DFT results

| Compound | Space group | Case | Functional | Remark | Result | lab value |
|---|---|---|---|---|---|---|
| Ba2Cd3Al | P6_3/mmc | - | r²SCAN+rVV10 | - | density ρ 6.25 g/cm3; energy above the lowest-energy combination of other phases 31 meV per atom; cohesive energy per atom 2.35 eV/atom; density of states at the Fermi energy 0.56 per eV per atom | - |
| MgV2O4 | I4_1/amd | - | r2SCAN meta-GGA | doubtful: differences from other cells or methods may come from unequal k-meshes, smearings or other settings | maximum atom-resolved spin moment 1.433 μ_B | ordered moment = 0.7 μB (for V, neutron diffraction) |
| Nb2CH2 | P-3m1 | (0001) surface | r2SCAN meta-GGA | - | work function Φ 4.08 eV | - |
| rock-salt ZrAs | - | - | PET-OMat, Reuss's bound at 300 K (on a structure that the potential relaxed and DFT didn't) | - | MLFF Reuss bound on the bulk modulus at T = 300 K 116 GPa | - |